Simulation summary

crystal & symmetry & method & remark & result & expt. \\
\hline
BaMg$_5$Sb$_4$ & No. 164 & r2SCAN+rVV10 & - & highest lattice vibrational frequency 289 cm^-1; highest LO phonon frequency at Γ 258 cm^-1; phonon band centre 147 cm^-1; θ$_D$ (from mean phonon frequency) 283 K; largest phonon DOS gap 0 cm^-1; zero-point energy 27.4 meV atom⁻¹ & - \\
Ca$_3$Sc$_2$(SeO$_3$)$_6$ & No. 167 & r²SCAN & - & highest lattice vibrational frequency 869 cm^-1; highest LO phonon frequency at Γ 869 cm^-1; phonon band centre 356 cm^-1; θ$_D$ (from mean phonon frequency) 683 K; largest phonon DOS gap 93 cm^-1; zero-point energy 66.2 meV atom⁻¹ & - \\
Hf$_3$Ni$_4$Sb$_2$As$_2$ & No. 121 & r²SCAN & - & highest lattice vibrational frequency 271 cm^-1; highest LO phonon frequency at Γ 267 cm^-1; phonon band centre 169 cm^-1; θ$_D$ (from mean phonon frequency) 324 K; largest phonon DOS gap 19 cm^-1; zero-point energy 31.4 meV atom⁻¹ & - \\
K2NiP2 & Cmcm & r²SCAN & - & highest lattice vibrational frequency 504 cm^-1; phonon band centre 179 cm^-1; θ$_D$ (from mean phonon frequency) 343 K; largest phonon DOS gap 115 cm^-1; zero-point energy 33.2 meV atom⁻¹; mass-specific isochoric heat capacity at 298 K 0.579 kJ/(kg K) & - \\
AlNb(PO$_4$)$_2$(SO$_4$) & No. 9 & r²SCAN & - & highest lattice vibrational frequency 1359 cm^-1; highest LO phonon frequency at Γ 1359 cm^-1; phonon band centre 529 cm^-1; θ$_D$ (from mean phonon frequency) 1014 K; largest phonon DOS gap 156 cm^-1; zero-point energy 98.3 meV atom⁻¹ & - \\
CsNdCdTe$_3$ & No. 63 & r2SCAN+rVV10 & - & highest lattice vibrational frequency 168 cm^-1; highest LO phonon frequency at Γ 168 cm^-1; phonon band centre 88 cm^-1; θ$_D$ (from mean phonon frequency) 168 K; largest phonon DOS gap 0 cm^-1; zero-point energy 16.3 meV atom⁻¹ & - \\
CuZnCr$_4$S$_8$ & No. 216 & r²SCAN & - & highest lattice vibrational frequency 388 cm^-1; phonon band centre 239 cm^-1; θ$_D$ (from mean phonon frequency) 458 K; largest phonon DOS gap 17 cm^-1; zero-point energy 44.4 meV atom⁻¹; mass-specific isochoric heat capacity at 298 K 0.521 kJ/(kg K) & - \\
Sr$_4$SbPO & No. 107 & r2SCAN+rVV10 & - & highest lattice vibrational frequency 434 cm^-1; highest LO phonon frequency at Γ 379 cm^-1; phonon band centre 152 cm^-1; θ$_D$ (from mean phonon frequency) 291 K; largest phonon DOS gap 20 cm^-1; zero-point energy 28.2 meV atom⁻¹ & - \\
Y$_2$ZrS$_5$ & No. 62 & r²SCAN & - & highest lattice vibrational frequency 372 cm^-1; highest LO phonon frequency at Γ 368 cm^-1; phonon band centre 210 cm^-1; θ$_D$ (from mean phonon frequency) 402 K; largest phonon DOS gap 0 cm^-1; zero-point energy 39.0 meV atom⁻¹ & - \\
CaGeSeO$_6$ & No. 149 & r²SCAN & - & highest lattice vibrational frequency 769 cm^-1; highest LO phonon frequency at Γ 769 cm^-1; phonon band centre 427 cm^-1; θ$_D$ (from mean phonon frequency) 819 K; largest phonon DOS gap 36 cm^-1; zero-point energy 79.4 meV atom⁻¹ & - \\
Ba$_3$GeO & No. 140 & r2SCAN+rVV10 & has imaginary modes; may be too low, without LO-TO splitting & highest lattice vibrational frequency 327 cm^-1 & - \\
BaP$_2$ & No. 14 & r2SCAN+rVV10 & - & highest lattice vibrational frequency 424 cm^-1; phonon band centre 187 cm^-1; θ$_D$ (from mean phonon frequency) 360 K; largest phonon DOS gap 112 cm^-1; zero-point energy 34.9 meV atom⁻¹; mass-specific isochoric heat capacity at 298 K 0.343 kJ/(kg K) & - \\
CaZrV$_2$O$_8$ & No. 119 & r²SCAN & - & highest lattice vibrational frequency 982 cm^-1; highest LO phonon frequency at Γ 979 cm^-1; phonon band centre 398 cm^-1; θ$_D$ (from mean phonon frequency) 764 K; largest phonon DOS gap 230 cm^-1; zero-point energy 74.0 meV atom⁻¹ & - \\
NdGa$_2$Al$_2$ & No. 139 & r²SCAN & - & highest lattice vibrational frequency 303 cm^-1; phonon band centre 172 cm^-1; θ$_D$ (from mean phonon frequency) 331 K; largest phonon DOS gap 0 cm^-1; zero-point energy 32.0 meV atom⁻¹; mass-specific isochoric heat capacity at 298 K 0.345 kJ/(kg K) & - \\
Mg3Cr2Si3O12 & Ia-3d & r2SCAN+U & - & highest lattice vibrational frequency 1045 cm^-1; phonon band centre 460 cm^-1; θ$_D$ (from mean phonon frequency) 882 K; largest phonon DOS gap 154 cm^-1; zero-point energy 85.5 meV atom⁻¹; mass-specific isochoric heat capacity at 298 K 0.741 kJ/(kg K) & - \\
TlNdSe$_2$ & No. 166 & r2SCAN+rVV10 & - & highest lattice vibrational frequency 195 cm^-1; highest LO phonon frequency at Γ 195 cm^-1; phonon band centre 99 cm^-1; θ$_D$ (from mean phonon frequency) 190 K; largest phonon DOS gap 0 cm^-1; zero-point energy 18.4 meV atom⁻¹ & - \\
Cs$_2$UO$_2$Se$_2$ & No. 12 & r2SCAN+rVV10 & - & highest lattice vibrational frequency 855 cm^-1; highest LO phonon frequency at Γ 855 cm^-1; phonon band centre 184 cm^-1; θ$_D$ (from mean phonon frequency) 353 K; largest phonon DOS gap 446 cm^-1; zero-point energy 34.2 meV atom⁻¹ & - \\
Hf$_5$Ge$_3$ & No. 193 & r²SCAN & - & highest lattice vibrational frequency 258 cm^-1; phonon band centre 148 cm^-1; θ$_D$ (from mean phonon frequency) 284 K; largest phonon DOS gap 0 cm^-1; zero-point energy 27.5 meV atom⁻¹; mass-specific isochoric heat capacity at 298 K 0.171 kJ/(kg K) & - \\
EuGe3 & P63/mmc & r²SCAN & - & highest lattice vibrational frequency 214 cm^-1; phonon band centre 114 cm^-1; θ$_D$ (from mean phonon frequency) 218 K; largest phonon DOS gap 23 cm^-1; zero-point energy 21.2 meV atom⁻¹; mass-specific isochoric heat capacity at 298 K 0.262 kJ/(kg K) & - \\
SiO2 & R-3 & r²SCAN & - & highest lattice vibrational frequency 1236 cm^-1; highest LO phonon frequency at Γ 1236 cm^-1; phonon band centre 566 cm^-1; θ$_D$ (from mean phonon frequency) 1085 K; largest phonon DOS gap 225 cm^-1; zero-point energy 105.2 meV atom⁻¹ & SiO2 (low quartz, P3121): Debye temperature 574 K (from elastic constants, from averaged shear and compressional velocities) \\
Ba$_4$BiAsO & No. 107 & r2SCAN+rVV10 & - & highest lattice vibrational frequency 360 cm^-1; highest LO phonon frequency at Γ 297 cm^-1; phonon band centre 108 cm^-1; θ$_D$ (from mean phonon frequency) 207 K; largest phonon DOS gap 62 cm^-1; zero-point energy 20.0 meV atom⁻¹ & - \\
AgFeOSe & No. 129 & r²SCAN & has imaginary modes; may be too low, without LO-TO splitting & highest lattice vibrational frequency 576 cm^-1 & - \\
Bi$_2$FeInO$_6$ & No. 146 & r2SCAN+U & - & highest lattice vibrational frequency 636 cm^-1; phonon band centre 286 cm^-1; θ$_D$ (from mean phonon frequency) 548 K; largest phonon DOS gap 25 cm^-1; zero-point energy 53.2 meV atom⁻¹; mass-specific isochoric heat capacity at 298 K 0.303 kJ/(kg K) & - \\
Zr$_3$O$_3$N$_2$ & No. 8 & r²SCAN & - & highest lattice vibrational frequency 795 cm^-1; highest LO phonon frequency at Γ 795 cm^-1; phonon band centre 374 cm^-1; θ$_D$ (from mean phonon frequency) 718 K; largest phonon DOS gap 0 cm^-1; zero-point energy 69.6 meV atom⁻¹ & - \\
CuAlGeTe$_4$ & No. 82 & r2SCAN+rVV10 & - & highest lattice vibrational frequency 329 cm^-1; highest LO phonon frequency at Γ 325 cm^-1; phonon band centre 144 cm^-1; θ$_D$ (from mean phonon frequency) 276 K; largest phonon DOS gap 53 cm^-1; zero-point energy 26.8 meV atom⁻¹ & - \\
TaRuAs & F-43m & r²SCAN & - & highest lattice vibrational frequency 305 cm^-1; highest LO phonon frequency at Γ 305 cm^-1; phonon band centre 184 cm^-1; θ$_D$ (from mean phonon frequency) 353 K; largest phonon DOS gap 0 cm^-1; zero-point energy 34.2 meV atom⁻¹ & - \\
CaTa2O3(PO4)2 & C2/c & r²SCAN & - & highest lattice vibrational frequency 1214 cm^-1; highest LO phonon frequency at Γ 1213 cm^-1; phonon band centre 459 cm^-1; θ$_D$ (from mean phonon frequency) 880 K; largest phonon DOS gap 70 cm^-1; zero-point energy 85.3 meV atom⁻¹ & - \\
CuHg$_2$BSe$_4$ & No. 82 & r²SCAN & may be too low, without LO-TO splitting & highest lattice vibrational frequency 555 cm^-1 & - \\
Ge2SeS & P21/m & r2SCAN+rVV10 & - & highest lattice vibrational frequency 318 cm^-1; highest LO phonon frequency at Γ 317 cm^-1; phonon band centre 157 cm^-1; θ$_D$ (from mean phonon frequency) 302 K; largest phonon DOS gap 34 cm^-1; zero-point energy 29.3 meV atom⁻¹ & - \\
ordered Mg$_{0.6}$Hg$_{0.4}$Se & No. 119 & r2SCAN+rVV10 & - & highest lattice vibrational frequency 329 cm^-1; highest LO phonon frequency at Γ 329 cm^-1 & - \\
NaNO$_2$ & No. 44 & r²SCAN & - & highest lattice vibrational frequency 1385 cm^-1; highest LO phonon frequency at Γ 1385 cm^-1; phonon band centre 417 cm^-1; θ$_D$ (from mean phonon frequency) 799 K; largest phonon DOS gap 543 cm^-1; zero-point energy 77.5 meV atom⁻¹ & Debye temperature 302 K (single crystal, calorimetric, specific heat below about 4 K) \\
tetragonal Ag2ScGaSe4 & No. 82 & r2SCAN+rVV10 & - & highest lattice vibrational frequency 308 cm^-1; highest LO phonon frequency at Γ 308 cm^-1; phonon band centre 140 cm^-1; θ$_D$ (from mean phonon frequency) 268 K; largest phonon DOS gap 28 cm^-1; zero-point energy 26.0 meV atom⁻¹ & - \\